Calculated properties

1. monoclinic Nb5S2 (space group #15): r²SCAN bulk modulus 190 GPa
2. MgTiCoNi (space group F-43m): r²SCAN absorption of a small sphere in water (400 to 700 nm) 12 μm²/μm³, absorption of a small sphere in water (700 to 1350 nm) 4.9 μm²/μm³
3. hexagonal PdAg3 (space group #194), (0001) slab, 11.6 Å film: r2SCAN-L calculated band gap 0.0 eV
4. rhombohedral Mg2Fe3Al (space group #166): r²SCAN volume 15 Å³/atom
5. hexagonal BaAg2In (space group #194): r²SCAN states at the Fermi level 0.56 per eV per atom
6. amorphous As–Sb–Se (28 at.% As, 36 at.% Sb and 36 at.% Se): r2SCAN+rVV10 (remark: a learned potential made the glass) harmonic heat capacity (500 K) 0.264 J/(g K), harmonic heat capacity (600 K) 0.265 J/(g K)
7. SiP2S6 homobilayer: r2SCAN+rVV10 normal stiffness 58.3 GPa/nm, shear stiffness 12.2 GPa/nm, gap between the layers' outermost nuclei 3.254 Å
8. hexagonal BaAgSn (space group #187): WC lowest optical phonon at the zone centre (negative if imaginary) 83.89 cm⁻¹
9. triclinic RbNbO3 (space group #2), (01-1) slab, outermost layer half a plane of Rb, subsurface O, from the bulk band edges: r²SCAN surface ionization energy 4.8 eV
10. LaV0.75Co0.25O3 (space group #14), random alloy: r2SCAN+U mixing energy -42.0 meV/atom, interaction parameter -1.120 eV per shared site, density 6.56 g/cm³, volume above Vegard's law 0.5 %
11. Ni6Sn2B (space group Fm-3m), pH: 7: a Pourbaix diagram (r2SCAN+rVV10, with tabulated energies of ions and oxides) driving force to decompose in water at pH 7 and 1.23 V 3.38 eV per atom, share of its atoms other than O and H that dissolve or leave as gas at pH 7 and 1.23 V 56 %, volume of the solids with oxygen that it turns into at pH 7 and 1.23 V, over its own 1.3
12. Rb10SrSn12 (space group I-43m): r²SCAN vibrational free energy (50 K) 12 meV/atom, vibrational free energy (100 K) 2 meV/atom, vibrational free energy (200 K) -35 meV/atom, vibrational free energy (298 K) -83 meV/atom, vibrational free energy (600 K) -276 meV/atom, vibrational free energy (1000 K) -593 meV/atom
13. rhombohedral K8At5Br3 (space group #166), Se_Br center: r2SCAN+rVV10 with HSE06 band edges (remark: further charges may be stable) transition level above valence band (0/-1) 1.70 eV, transition level below conduction band (0/-1) 2.31 eV
14. hexagonal BaZrSi3O9 (space group #188), holes: r2SCAN with spin–orbit coupling highest power factor over relaxation time (300 K) 12 ×10¹⁰ W/(m K² s), highest power factor over relaxation time (600 K) 24 ×10¹⁰ W/(m K² s), highest power factor over relaxation time (900 K) 27 ×10¹⁰ W/(m K² s)
15. cubic PuRu2 (space group #227), neutral V_Ru center, 24-atom cell: PBEsol density of states within about 0.4 eV of the Fermi level 2.262 states/eV per atom, spin polarisation near the Fermi level 61.60 %, net spin moment of the cell 32.5 μB, largest spin moment on one atom 4.541 μB
16. monoclinic Cr2V4O13 (space group #14): r2SCAN+U mean electron effective mass 17.00 m_e
17. monoclinic GeSb4S7 (space group #11): r2SCAN+rVV10 and r2SCAN electron Frohlich coupling 1.11, electron polaron binding 28 meV, electron polaron mass 0.47 m_e, hole Frohlich coupling 1.88, hole polaron binding 47 meV, hole polaron mass 1.8 m_e
18. NaCuThTe3 (space group Cmcm): r2SCAN+rVV10 electron density of states mass 0.96 m_e, effective density of conduction states at 300 K 2.4e+19 per cm³, distance to the next conduction band 0.06 eV, hole mass 0.82 m_e, hole density of states mass 2.4 m_e, effective density of valence states at 300 K 9.6e+19 per cm³
19. tetragonal PtGaO4 (space group #109): r²SCAN absorption of a small sphere in water (400 to 700 nm) 6.6 μm²/μm³, absorption of a small sphere in water (700 to 1350 nm) 12 μm²/μm³
20. monoclinic KSbS2 (space group #15): r2SCAN+rVV10 bulk modulus 21 GPa
21. tetragonal LaRhPdSnAs (space group #129): r²SCAN colour CIELAB (L*) 72, colour CIELAB (a*) 0.00, colour CIELAB (b*) 6, colour CIELAB (C*) 6
22. rhombohedral Na2TlBiBr6 (space group #146): r2SCAN+rVV10 formation energy -1.2 eV/atom
23. Ag5Au6Bi (space group Immm): r²SCAN electrons per atom (filled shells, Ag 4d) 9.9, band centre from the Fermi level (filled shells, Ag 4d) -4.63 eV, electrons per atom (filled shells, Au 5d) 9.8, band centre from the Fermi level (filled shells, Au 5d) -4.29 eV, electrons per atom (filled shells, Bi 6s) 1.9, band centre from the Fermi level (filled shells, Bi 6s) -11.09 eV
24. cubic NbRhGe (space group #216), V_Ge center: r2SCAN with HSE06 band edges (remark: further charges may be stable) zero phonon line (hole capture at charge +1) 0.69 eV, relaxation energy (hole capture at charge +1) 0.10 eV, emission peak if radiative (hole capture at charge +1) 0.59 eV, emission width at 300 K (hole capture at charge +1) 0.17 eV
25. BaSi4O9 (space group P321): GW (G₀W₀@r2SCAN) calculated band gap 7.8 eV
26. triclinic MgAl2Te3Se (space group #1), holes: r2SCAN with spin–orbit coupling Seebeck coefficient at 300 K (doping 1e+18 per cm³) 528 μV/K, Seebeck coefficient at 300 K (doping 1e+19 per cm³) 334 μV/K, Seebeck coefficient at 300 K (doping 1e+20 per cm³) 175 μV/K, Seebeck coefficient at 300 K (doping 1e+21 per cm³) 84 μV/K
27. rhombohedral Ta3Nb3Rh2 (space group #155): r²SCAN states at Fermi level with spin-orbit coupling 0.46 per eV per atom, cohesive energy with spin-orbit coupling 6.86 eV/atom
28. monoclinic Ag2CdSiSSe3 (space group #8): r²SCAN mean electron effective mass 0.14 m_e
29. tungstenite (WS2) (space group #194), (C_S + H_i) complex: HSE06 binding energy (positive if they attract) (Fermi level at the valence band's top) 2.47 eV, binding energy (positive if they attract) (Fermi level at mid-gap) 3.76 eV, binding energy (positive if they attract) (Fermi level at the conduction band's bottom) 3.61 eV, binding energy (positive if they attract) (between neutral defects) 3.49 eV
30. triclinic C8H7F3O6PbS (space group #2): r2SCAN+rVV10 mean electron effective mass 4.90 m_e
31. monoclinic AgGaTeS (space group #9): r2SCAN+rVV10 formation energy -0.4 eV/atom
32. orthorhombic CdHgS2 (space group #26): r²SCAN volume 26 Å³/atom